- orthorhombic NaCo2ScO6 in Pmc21: HSE06 theoretical minimum direct band gap 1.41 eV
- orthorhombic NdRhSn2 in Cmcm: r2SCAN (remark: 4f moments left out) total magnetic moment per atom 0.00 μB per atom
- trigonal CaEu2Cl6 in P-3: r2SCAN theoretical density 4.13 g/cc, energy above the convex hull of competing phases 16 meV atom⁻¹, cohesive energy 4.32 eV per atom
- orthorhombic Sr2Co2O5 in Pbam: r²SCAN+U largest atomic magnetic moment 2.74 Bohr magnetons, magnetization 0.00 T [experimental value: SrCoO2.5 (Ima2): ordered moment = 3.12 μB (for Co, give or take 0.13, the larger of two, on the octahedral site, at 10 K, by neutron diffraction, on a powder)]
- tetragonal BaPtCd in P4/nmm: a learned potential, on a structure that the potential relaxed and DFT didn't mean atomic volume of the structure optimised with a machine-learned potential and not with DFT 26.44 Å3/atom, MLIP formation energy (MLIP-relaxed structure, no DFT relaxation) -0.552 eV per atom, MLP-predicted formation energy with respect to competing phases for a structure relaxed by the MLP only, without DFT 56 meV atom⁻¹
- CoGa3 in P4/mmm: PBEsol theoretical density 7.708 g/cc, mean nearest-neighbour distance 2.533 angstrom, lattice parameter a 2.721 angstrom, lattice parameter c 7.799 angstrom, mean distance between the Ga site and its first-shell neighbors 2.822 angstrom
- Li2MgSb in F-43m: r²SCAN, for the best-conducting or the mean polarisation first plasmon energy E_p (best-conducting or mean polarisation) 2.19 eV
- LiMn2AgAs2 in P4222: HSE06 total magnetic moment per atom 0.00 μB per atom